Computed values

According to PET-OMat-S (machine-learned potential), BGaP₂ (No. 115) (at 1.5 GPa) has a volume of 15.7 Å³ per atom.

According to DFT-PBE, ordered Sc₀.₅Al₀.₅N (No. 156) has a volume of 12.6 Å³ per atom.

According to DFT-r2SCAN, iron nickel silicide (Fe₂NiSi₂) (No. 12) has a volume of 10.8 Å³ per atom.

According to DFT-r2SCAN, SmLu2Pd2 (R-3) has a volume of 23.5 Å³ per atom.

According to DFT (LDA), A7 Sb has a volume of 28.9 Å³ per atom. Measurements on it find a volume of 29.96 Å³/atom (4 K, diffraction).

At the DFT-r2SCAN level, lutetium aluminum carbide (Lu₇AlC₂) (No. 225) shows a volume of 22.4 Å³ per atom.

At the DFT-PBEsol level, CsCl-type AlCo (+1% uniaxial strain along [001]) shows a volume of 11.3 Å³ per atom.

According to DFT-PBEsol, RaPtSb (P-6m2) has a volume of 30.3 Å³ per atom.